DFT results

Crystal; Space group; System; Functional; Remark; Result; experimental value
Br1 H1 I1 Y1; P63mc, No. 186; -; LDA; without LO-TO splitting; highest zone-center phonon frequency 1094 cm-1; -
CaMgAg intermetallic; P-62m, No. 189; -; r2SCAN; -; "mean Bader charge (Ca) 1.34 e; mean Bader charge (Mg) 1.09 e; mean Bader charge (Ag) -2.43 e"; -
RuCu2Al3 intermetallic; P4/mmm, No. 123; -; LDA; -; density of states within about 0.2 eV of the Fermi level 0.201 states/eV per atom; -
TiN(100) on a CdF2(110) substrate, lattice match 2; -; -; r²SCAN+rVV10; -; "shortest distance across 2.00 Å; interface dipole -0.920 eV"; -
K2NaTlO3; P21/c; -; r2SCAN; -; formation energy -1.27 eV/atom; -
rubidium tin oxide Rb2Sn2O3; R-3m, No. 166; p-type conduction; HSE06 + spin-orbit coupling; -; "Seebeck coefficient at 300 K (doping 1e+18 per cm³) 320 μV/K; Seebeck coefficient at 300 K (doping 1e+19 per cm³) 142 μV/K; Seebeck coefficient at 300 K (doping 1e+20 per cm³) 41 μV/K"; -
ZrPt5Zn4 intermetallic; P4/mmm, No. 123; -; r2SCAN; -; "unscreened plasma energy of free electrons 5.43 eV; least unscreened plasma energy over polarisations 4.61 eV; lowest plasmon 19.01 eV; plasmonic quality −ε1/ε2 at 633 nm 0.52; sunlight absorbed by an opaque piece 36 %; daylight through a 10 nm film 29 %"; -
cadmium beryllium selenide CdBeSe2; Pmc21, No. 26; -; r2SCAN; -; "elastic constant (C11) 93.7 GPa; elastic constant (C12) 42.9 GPa; elastic constant (C13) 32.6 GPa; elastic constant (C22) 110 GPa; elastic constant (C23) 44.6 GPa; elastic constant (C33) 124 GPa"; -
Ti3CuAl3Ge2; P-62m; -; r2SCAN; -; "field gradient Vzz (Ge) -3.30 ×10²¹ V/m²; field gradient's asymmetry (Ge) 0.00; quadrupole coupling size (Ge) 15.6 MHz; highest NQR line (Ge) 2.61 MHz"; -
Al1 Ge1 Se1; R-3m, No. 166; p-type conduction; r²SCAN + spin-orbit coupling; The undoped crystal's own electrons and holes change the coefficient by 10 μV/K or more up to 10¹⁸ per cm³ at 900 K, and the second set's often at heavier doping and lower temperature too. Those values hang on the gap, and on giving electrons and holes the same relaxation time. r2SCAN usually makes a gap too narrow. HSE06 gives these bands a gap of 1.27 eV; "highest power factor over relaxation time (300 K) 4.3 ×10¹⁰ W/(m K² s); highest power factor over relaxation time (600 K) 12 ×10¹⁰ W/(m K² s); highest power factor over relaxation time (900 K) 21 ×10¹⁰ W/(m K² s)"; -
zinc gallate spinel; -; -; r²SCAN+rVV10; -; static dielectric constant 10.3; static permittivity = 10.5 (microwave Hakki-Coleman resonator)
CaAl2SiO6; C2/c; -; HSE06; -; computed band gap 6.14 eV; -
ScNi2Ga intermetallic; P63/mmc, No. 194; -; r2SCAN; -; "permittivity at 633 nm (ε1) -3.8; permittivity at 633 nm (ε2) 13"; -
titanium iridium oxide Ti3IrO; Cmcm, No. 63; -; r2SCAN; -; formation energy -1.61 eV/atom; -
GaAl12 intermetallic; R-3m, No. 166; -; r2SCAN; -; "shear modulus 34 GPa; Young's modulus 89 GPa"; -
sodium neptunium tungsten oxide NaNpW2O8; I-4, No. 82; -; r²SCAN+U; -; "electrons per atom (filled shells, O 2p) 4.8; band centre from the valence band top (filled shells, O 2p) -4.86 eV"; -
P-3m1 Nd2O2Se(0001) on P63/mmc MoSe2(0001); -; -; r²SCAN+rVV10 with HSE06 band edges; 4f levels left out; "valence offset (film less substrate) 0.313 eV; conduction offset (film less substrate) 1.89 eV"; -
C2 Ge6 Pb1 Si7; Imm2, No. 44; -0.8% axial strain in the [001] direction; r2SCAN; -; "longest distance from Si to its first shell of neighbours 2.308 Å; mean transverse strain 0.284 %"; -
pyrite-type platinum pernitride; -; Mo substitutional on Pt (MoPt); the study of a defect (r²SCAN, against HSE06's band edges); -; defect's formation energy in mid-gap, under the growth that favours it 2.01 eV; -
Cl6 Cs1 Sb1 Sr1; P312, No. 149; -; HSE06; -; computed band gap 4.38 eV; -
Mg2Rh5ZnB2; P4/mbm; neutral Rh vacancy, site 8j at 0.07 0.22 0.5, Rh-rich; r2SCAN; -; "unrelaxed formation energy 2.30 eV; change of net moment 0.0 μB"; -
KYbP3O9; P-6c2; -; HSE06; -; "computed least direct gap 1.94 eV; computed band gap with spin-orbit coupling 1.30 eV; computed least direct gap with spin-orbit coupling 1.30 eV"; -
BeSnP2; I-42d; Be vacancy; r²SCAN with HSE06 band edges; further charges may be stable; "transition level above valence band (+2/+1) 0.32 eV; transition level below conduction band (+2/+1) 1.33 eV; transition level above valence band (+1/0) 0.68 eV; transition level below conduction band (+1/0) 0.96 eV; transition level above valence band (0/-2) 0.89 eV; transition level below conduction band (0/-2) 0.75 eV"; -
gallium aluminum nitride GaAl3N4; Cm, No. 8; n-type carriers; HSE06 + spin-orbit coupling; -; "Seebeck coefficient at 900 K (doping 1e+18 per cm³) -476 μV/K; Seebeck coefficient at 900 K (doping 1e+19 per cm³) -281 μV/K; Seebeck coefficient at 900 K (doping 1e+20 per cm³) -113 μV/K"; -
CoNi2Zn8 intermetallic; Immm, No. 71; -; r2SCAN; -; "mean Bader charge (Co) -0.18 e; mean Bader charge (Ni) -0.42 e; mean Bader charge (Zn) 0.13 e"; -
lanthanum yttrium neptunium oxide LaYNpO6; P-31c, No. 163; -; r2SCAN; -; volume 15.8 Å³/atom; -
C18H30Cl2O2P2PtS2; P-1, No. 2; -; r²SCAN+rVV10; -; "computed least direct gap 3.08 eV; computed band gap with spin-orbit coupling 3.04 eV"; -
AlGaP (6.25% Al)/AlAsP (87.5% P) heterojunction (substrate: AlAs0.125P0.875(001)); -; -; HSE06 + spin-orbit coupling; -; "electron barrier from the first layer into the second -0.439 eV; hole barrier from the first layer into the second 0.516 eV; computed first layer's gap 2.091 eV; computed second layer's gap 2.169 eV"; -
VIr2Al8 intermetallic; Immm, No. 71; -; r2SCAN; -; "lattice constant a 3.963 Å; lattice constant b 7.458 Å; lattice constant c 11.11 Å"; -
B24 C1 Mg2; P-4n2, No. 118; -; r2SCAN; -; "mean linear thermal expansion (100 K) 0.6 ppm/K; mean linear thermal expansion (200 K) 2.2 ppm/K; mean linear thermal expansion (300 K) 4.1 ppm/K; mean linear thermal expansion (400 K) 5.5 ppm/K; mean linear thermal expansion (500 K) 6.4 ppm/K; mean linear thermal expansion (700 K) 7.4 ppm/K"; -
Ba4InBi8; Pmm2; -; r²SCAN+rVV10; -; "mean Bader basin volume (Ba) 29.4 Å³; mean Bader basin volume (In) 28.2 Å³; mean Bader basin volume (Bi) 41.0 Å³"; -
Fr3CrF7; Pbam; -; r²SCAN+U; -; "energy above hull 0.0 meV/atom; density 6.12 g/cm³; formation energy with spin-orbit coupling -2.928 eV/atom"; -